| crystal | symmetry | case | method | remark | result | lab value |
|---|---|---|---|---|---|---|
| Na₂PbI₄ | Cmmm | - | PBEsol+D3(BJ) | doubtful | mean clamped-ion dielectric constant 4.313; n∞ (orientational average) 2.077 | - |
| In₂Te₃ | I4₁md | vacant indium site (Va(In)), in the growth that favours it most | r²SCAN+rVV10 with HSE06 band edges | further charges may be stable | midgap formation energy 1.13 eV | - |
| C₆H₂₀CuN₄O₆ | P1̄ | - | HSE06 | - | theoretical Eg 4.04 eV | - |
| Ca₂RhAu₃Ge₄ | P4̄m2 | - | r2SCAN | - | imaginary part of the dielectric constant due to interband transitions at 3 eV 10; imaginary part of the dielectric constant due to interband transitions at 5 eV 7.0 | - |
| GdYPI2 | P3m1 | - | HSE06 | - | theoretical Eg 0.00 eV | - |
| Ag₈SiS₆ | Pna2₁ | - | r2SCAN | it relaxed far from the starting structure | lattice parameter along the a axis 15.082 Å; lattice constant b 7.466 Å; cell length c 10.564 Å | a = 15.024, b = 7.428, c = 10.533 Å (diffraction, on the paper's own axes) |
| zinc-blende GaAs | F-43m | P on Ga's site | r²SCAN with HSE06 band edges | - | ZPL for capture of a valence-band hole (initial charge state 0) 0.85 eV; relaxation energy for hole capture in charge state 0 0.20 eV; average phonon energy for hole capture in charge state 0 25 meV; lower limit of the Huang-Rhys parameter for hole capture at q = 0 7.9; classical activation energy for non-radiative capture of a hole by the defect with charge 0 0.55 eV; emission peak energy for radiative hole capture in charge state 0 0.66 eV | - |
| ZnZr₄N₃ | P6₃/mmc | - | r2SCAN | metallic, and in good metals electrons carry most of the heat | bulk modulus divided by modulus of rigidity 1.82; longitudinal wave velocity 6.70 km/s; shear-wave speed cs 3.78 km/s; average elastic wave velocity vm 4.20 km/s; θD 517 K; minimum lattice contribution to the thermal conductivity 1.4 W/(m·K) | - |
| Ca₂Au₃Ga₂ | Cmcm | - | PBEsol | - | ΔEf -0.66 eV/atom | - |
| Ag₂B₂SeS₃ | C2 | (001) slab, top layer S, then B, from the bulk band edges | HSE06 | - | conduction band minimum below the vacuum level 3.56 eV | - |
| HfZr₂NbO | P4/mmm | - | r2SCAN | - | EFG Vzz (Hf) 3.95 ×10²¹ V/m²; asymmetry parameter of the electric field gradient at Hf 0.00; modulus of the hafnium nuclear quadrupole coupling e²Qq/h 322 MHz; highest-frequency Hf NQR line 69.0 MHz; EFG Vzz (Zr) 3.01 ×10²¹ V/m²; asymmetry parameter of the electric field gradient at Zr 0.08 | - |
| La₆Bi₂Sb₃Se | C2/m | - | r²SCAN+rVV10 | - | EFG Vzz (Bi) 2.02 ×10²¹ V/m²; asymmetry parameter of the electric field gradient at Bi 0.17; modulus of the bismuth nuclear quadrupole coupling e²Qq/h 20.7 MHz; highest-frequency Bi NQR line 3.43 MHz; EFG Vzz (Se) 1.80 ×10²¹ V/m²; asymmetry parameter of the electric field gradient at Se 0.88 | - |
| Rb₂Cd₂PuTe₄ | C2/m | - | r²SCAN+rVV10 | - | magnitude of the spin contribution to the plutonium magnetic moment in the presence of SOC 5.21 μB | - |
| Rb₂LiFeMo₃O₁₂ | Pnma | - | HSE06 | - | theoretical Eg 4.00 eV | - |
| CaLa₃Ir | C2 | - | r2SCAN | - | ΔEf -0.40 eV/atom | - |
| Tb2SiCl2 | P-3m1 | Fe on Tb's site | HSE06 | 4f levels left out | (0/-) CTL above the VBM 0.12 eV; (0/-) CTL below the CBM 0.07 eV | - |